{"compound": "tetragonal K4SeS", "space_group": "P4/mmm, tetragonal", "method": "PET-OMAD-S (machine-learned potential)", "orientation-averaged linear thermal expansion coefficient αL(300 K) [ppm/°C]": 27.38, "Grüneisen coefficient at a temperature of 300 K": 1.304, "Cp at 300 K [J/(mol K)]": 150.42, "S(298.15 K) [J/(mol K)]": 253.26}
{"compound": "rock-salt YSe", "space_group": "Fm-3m", "method": "DFT-LDA", "orientation-averaged linear thermal expansion coefficient αL(300 K) [ppm/°C]": 11.51, "Grüneisen coefficient at a temperature of 300 K": 1.817, "Cp at 300 K [J/(mol K)]": 49.20, "S(298.15 K) [J/(mol K)]": 73.60}
{"compound": "rock-salt CsCl", "space_group": "Fm-3m", "lab value": "CsCl (CsCl structure, Pm-3m): Grüneisen parameter 1.98 (low-temperature limit (T to 0 K)), heat capacity 52.46 J/(mol K) (299 K); CsCl (Pm-3m): linear thermal expansion coefficient 50 10⁻⁶/K (298 K), standard entropy 101.17 J/(mol K) (298 K)", "method": "PET-OMAD-S (machine-learned potential)", "orientation-averaged linear thermal expansion coefficient αL(300 K) [ppm/°C]": 44.41, "Grüneisen coefficient at a temperature of 300 K": 1.903, "Cp at 300 K [J/(mol K)]": 52.98, "S(298.15 K) [J/(mol K)]": 105.62}
{"compound": "L12 Pt3Zn", "space_group": "Pm-3m", "method": "PET-OMAD-S (machine-learned potential)", "orientation-averaged linear thermal expansion coefficient αL(300 K) [ppm/°C]": 9.922, "Grüneisen coefficient at a temperature of 300 K": 2.306, "Cp at 300 K [J/(mol K)]": 98.48, "S(298.15 K) [J/(mol K)]": 158.28}
{"compound": "tetragonal lanthanum vanadate (LaVO4)", "lab value": "LaVO4 (P21/c): linear thermal expansion coefficient 9.74 10⁻⁶/K (303 to 1173 K, high-temperature powder XRD)", "method": "GGA-PBEsol", "orientation-averaged linear thermal expansion coefficient αL(300 K) [ppm/°C]": 3.305, "Grüneisen coefficient at a temperature of 300 K": 0.528, "Cp at 300 K [J/(mol K)]": 114.00, "S(298.15 K) [J/(mol K)]": 127.56}
{"compound": "L12 AuAg3", "space_group": "Pm-3m, cubic", "method": "PET-OMAD-S (machine-learned potential)", "orientation-averaged linear thermal expansion coefficient αL(300 K) [ppm/°C]": 15.55, "Grüneisen coefficient at a temperature of 300 K": 2.363, "Cp at 300 K [J/(mol K)]": 100.40, "S(298.15 K) [J/(mol K)]": 167.52}
{"compound": "rock-salt calcium sulphide (CaS)", "space_group": "Fm-3m, cubic", "lab value": "linear thermal expansion coefficient 17 10⁻⁶/K (rock salt, 298 K), heat capacity 47.4 J/(mol K) (single crystal, 298 K), standard entropy 13.5 cal/(mol K) (crystalline solid, 298.15 K, low-temperature calorimetry)", "method": "GGA-PBEsol", "orientation-averaged linear thermal expansion coefficient αL(300 K) [ppm/°C]": 13.49, "Grüneisen coefficient at a temperature of 300 K": 1.464, "Cp at 300 K [J/(mol K)]": 46.78, "S(298.15 K) [J/(mol K)]": 55.64}
{"compound": "fcc Ir", "space_group": "Fm-3m", "system": "at 12 GPa", "lab value": "Ir (Fm-3m) at ambient pressure: linear thermal expansion coefficient 6.6 10⁻⁶/K (polycrystal, 291 to 373 K), Grüneisen parameter 1.97; Ir (fcc, Fm-3m) at ambient pressure: heat capacity 24.9 J/(mol K) (273 K), standard entropy 8.48 cal/(mol K) (298 K)", "method": "GGA-PBEsol", "orientation-averaged linear thermal expansion coefficient αL(300 K) [ppm/°C]": 5.117, "Grüneisen coefficient at a temperature of 300 K": 2.339, "Cp at 300 K [J/(mol K)]": 24.59, "S(298.15 K) [J/(mol K)]": 33.52}
{"compound": "tetragonal ZnMgSe2", "space_group": "P-4m2, tetragonal", "method": "PET-OMAD-S (machine-learned potential)", "orientation-averaged linear thermal expansion coefficient αL(300 K) [ppm/°C]": 6.444, "Grüneisen coefficient at a temperature of 300 K": 0.642, "Cp at 300 K [J/(mol K)]": 93.72, "S(298.15 K) [J/(mol K)]": 140.88}
{"compound": "zinc-blende InAs", "space_group": "F-43m", "lab value": "linear thermal expansion coefficient 5.3 10⁻⁶/K (zincblende), Grüneisen parameter 0.57 (high-temperature value, thermal expansion), heat capacity 47.4 J/(mol K) (zincblende), standard entropy 75.7 J/(mol K) (298.15 K, evaluated compilation)", "method": "PET-OMAD-S (machine-learned potential)", "orientation-averaged linear thermal expansion coefficient αL(300 K) [ppm/°C]": 5.853, "Grüneisen coefficient at a temperature of 300 K": 0.676, "Cp at 300 K [J/(mol K)]": 47.78, "S(298.15 K) [J/(mol K)]": 78.60}
{"compound": "fcc calcium (Ca)", "space_group": "Fm-3m, cubic", "system": "at 1.5 GPa", "lab value": "Ca (Fm-3m) at ambient pressure: linear thermal expansion coefficient 22.4 10⁻⁶/K (300 K), Grüneisen parameter 1.16 (from cV/beta extrapolated to 0 K); Ca (fcc, Fm-3m) at ambient pressure: heat capacity 25 J/(mol K) (298 K); Ca (α, Fm-3m) at ambient pressure: standard entropy 9.9 cal/(mol K) (298 K)", "method": "PET-OMAD-S (machine-learned potential)", "orientation-averaged linear thermal expansion coefficient αL(300 K) [ppm/°C]": 17.51, "Grüneisen coefficient at a temperature of 300 K": 1.067, "Cp at 300 K [J/(mol K)]": 24.58, "S(298.15 K) [J/(mol K)]": 39.75}
{"compound": "chalcopyrite silver aluminum disulfide (AgAlS2)", "space_group": "I-42d, tetragonal", "method": "GGA-PBEsol", "orientation-averaged linear thermal expansion coefficient αL(300 K) [ppm/°C]": 4.482, "Grüneisen coefficient at a temperature of 300 K": 0.569, "Cp at 300 K [J/(mol K)]": 87.92, "S(298.15 K) [J/(mol K)]": 124.64}